Simulation summary

With PBEsol ΔSCF, scaled to measurement, we obtain for tetragonal CaY4Mg3Al4Hf4O24 (I-4) an estimated E_abs (Ce³⁺, lowest 4f→5d) of 3.19 eV. With r2SCAN+U ΔSCF, scaled to measurement, we obtain for orthorhombic Ca2BN2H (Pnma) an estimated E_abs (Ce³⁺, lowest 4f→5d) of 2.25 eV. With r2SCAN+U ΔSCF, scaled to measurement, we obtain for tetragonal lithium lanthanum aluminum oxide Li2LaAlO4 (I-42m) an estimated E_abs (Ce³⁺, lowest 4f→5d) of 3.37 eV. With PBEsol ΔSCF, scaled to measurement, we obtain for rhombohedral strontium scandium oxide Sr3Sc4O9 (R3) an estimated E_abs (Ce³⁺, lowest 4f→5d) of 2.91 eV.